Computed values

## MgAl2O4 [Cm]
DFT (r2SCAN) results
ECS flatness: 1

## AgNbO3 [R3c]
DFT (r2SCAN) results
shear modulus G: 35.0 GPa
Young's modulus E: 97.2 GPa
Poisson's ratio: 0.39
D_calc: 6.73 g/cm^3
bulk modulus −V(∂P/∂V): 145 GPa
elastic anisotropy (universal index): 1.9
experiment: AgNbO3 (perovskite type): density 6.782 g/cm³ (X-ray cell volume)

## Ba2SrTi2O7 [I4/mmm]
DFT (r2SCAN) results
remark: has imaginary modes; without LO-TO splitting
maximum zone-center phonon frequency (no LO-TO splitting): 697 cm-1

## BaSb2Te4(10-2) slab [C2/m]
r2SCAN+rVV10 results
surface energy σ: 0.3 J/m2

## Rb2AuBrF8 [Immm]
DFT (r2SCAN) results
mean atoms-in-molecules (AIM) basin volume for Rb: 25.2 Å^3
mean atoms-in-molecules (AIM) basin volume for Au: 16.1 Å^3
mean atoms-in-molecules (AIM) basin volume for Br: 19.1 Å^3
mean atoms-in-molecules (AIM) basin volume for F: 14.9 Å^3

## amorphous Si56Zr24Al20 oxynitride with 50% N
r2SCAN+rVV10 results
remark: a learned potential made the glass; this method failed its lab check; its conductivities tend to be low
Allen-Feldman thermal conductivity at 600 K: 1.25 W m⁻¹ K⁻¹

## WO2 [C2/c]
r2SCAN+U results
cell volume per atom: 13 A^3/atom
experiment: WO2 (P21/c): volume 11.09 Å³/atom (diffraction)

## TlCu2O2 [Imma]
r2SCAN shifted to the HSE06 gap results
refractive index in the long-wavelength limit: 2.70
ε_∞: 7.30
optical constant n at 589 nm: 3.05
Δn (long-wavelength limit): 0.322
birefringence Δn at 589 nm: 0.536
photon energy at which the direct absorption coefficient reaches 1 μm⁻¹: 2.46 eV

## CdIn2SiAs4 [I-4]
DFT (r2SCAN) results
E_form: -0.3 eV/atom

## LaCoPtSi2 [P4/nmm]
DFT (r2SCAN) results
bulk modulus K: 138 GPa

## Ta2Sn2S7Se [P3m1], applied [11-20]–[1-100] shear of +4.5%
DFT (r2SCAN) results
computed electronic band gap: 0.0 eV

## SrNbF7 [P2_1/m]
r2SCAN shifted to the HSE06 gap results
photon energy at which the direct absorption coefficient reaches 1 μm⁻¹: 6.99 eV
computed absorption onset relative to the band gap: 0.11 eV
photon energy at which the direct absorption coefficient reaches 10 μm⁻¹: 7.55 eV
direct-transition absorption coefficient α(589 nm): 0.00 per μm
maximum theoretical PV efficiency for a 0.5-micrometer-thick absorber (direct absorption only): 0.0 %

## KNa2NbBr8 [P-1]
r2SCAN+rVV10 results
effective mass m_n* for electrons 2° away from the a axis: 1.8 mₑ
effective mass of electrons at an angle of 12° to the crystallographic b axis: 2.7 mₑ
electron effective mass at 2° from the normal to the ab plane: 14 mₑ

## ZnSeO3 [Pnma], holes
HSE06 + SOC results
(PF/τ)_max (300 K): 11 ×10¹⁰ W/(m K² s)
(PF/τ)_max (600 K): 27 ×10¹⁰ W/(m K² s)
(PF/τ)_max (900 K): 37 ×10¹⁰ W/(m K² s)

## amorphous Ga0.19S0.81
r2SCAN+rVV10 results
remark: a learned potential made the glass
material density: 2.600 g/cm^3
elastic modulus: 18.836 GPa
mean coordination number: 2.502
mean bond length ⟨d⟩: 2.205 Å
formation energy: -0.223 eV/atom

## BiRhO3 [R3c]
DFT (r2SCAN) results
remark: without LO-TO splitting
maximum zone-center phonon frequency (no LO-TO splitting): 581 cm-1

## Zr3Pd5 [P4/mmm]
DFT (r2SCAN) results
shortest Zr–Pd distance: 2.76 Å
NN Pd–Pd separation: 2.84 Å

## luzonite-type InGa3P4, hole transport
HSE06 + SOC results
highest power factor normalised by the relaxation time at 300 K with a Seebeck coefficient of magnitude no less than 100 microvolts per K: 14 ×10¹⁰ W/(m K² s)

## AsSe2 [C2/m]
r2SCAN+rVV10 results
shear modulus G: 12.9 GPa
Young's modulus E: 33.8 GPa
Poisson's ratio: 0.31
D_calc: 5.19 g/cm^3
bulk modulus −V(∂P/∂V): 22.8 GPa
elastic anisotropy (universal index): 6.0

## Sr2GeS4 [P2_1/m]
r2SCAN+rVV10 results
energy separation between the two highest valence bands: 0.19 eV

## Pb2Cd2SnSe5 [C2/m], neutral H(i), supercell of 30 atoms
DFT (r2SCAN) results
computed largest E_g near the Fermi energy: 0.375 eV
computed E_gap (HOMO-LUMO): 0.000 eV

## AgPu(PO4)2 [P-1]
r2SCAN+U results
E_form: -2.4 eV/atom

## CsCdAsS3 [P2_1/c]
r2SCAN+rVV10 results
bulk-to-shear modulus ratio: 1.84
compressional wave velocity: 2.85 km s⁻¹
transverse sound velocity: 1.60 km s⁻¹
Debye sound velocity v_D: 1.78 km s⁻¹
θ_D: 172 K
κ_ph,min: 0.35 W m⁻¹ K⁻¹

## Al4P3Sb [Pmm2]
DFT (PBEsol) results
highest phonon frequency at q = 0 for the cell used in the calculation: 428.2 cm-1

## Cd3FeSe4 [Pmm2], (010) surface
DFT (r2SCAN) results
surface energy σ: 0.4 J/m2

## Hf2IrPt5 [Pbam]
DFT (r2SCAN) results
mean atoms-in-molecules (AIM) basin volume for Hf: 11.3 Å^3
mean atoms-in-molecules (AIM) basin volume for Ir: 17.3 Å^3
mean atoms-in-molecules (AIM) basin volume for Pt: 17.5 Å^3

## Ca2YbRuO6 [P2_1/c], temperature: 300 K
DFT (r2SCAN) results
phonon thermal conductivity: 3.9 W m⁻¹ K⁻¹
isotope-pure lattice thermal conductivity (LTC): 3.9 W m⁻¹ K⁻¹
phonon thermal conductivity κ_ph in grains of size 100 nm: 2.8 W m⁻¹ K⁻¹
phonon thermal diffusivity D_ph: 1.5 mm²/s
C_V/V: 2.66 MJ/(m³ K)
anharmonic phonon linewidth as a percentage of phonon frequency (weighted by heat capacity): 2.3

## TaCuAu4 [P4/mmm]
DFT (r2SCAN) results
bulk modulus K: 167 GPa

## Ba3MgGa3 [P6_3/mmc]
DFT (r2SCAN) results
magnetic moment per atom: 0.1 Bohr magnetons per atom

## ZrSnS3 [Pnma]
HSE06 + SOC results
a-axis Seebeck coefficient α_a (undoped, T = 900 K): 728 μV/K
intrinsic b-axis thermopower at 900 K: -498 μV/K
Seebeck coefficient S_c of the undoped material at 900 K: 642 μV/K

## WSeS/ZrSe2 heterobilayer
r2SCAN+rVV10 with HSE06 band edges results
remark: this method failed a lab check: barrier for holes
valence band step from WSeS to ZrSe2: -0.0654 eV

## Cs2(NO3)I [Pnma]
DFT (r2SCAN) results
E_form: -1.3 eV/atom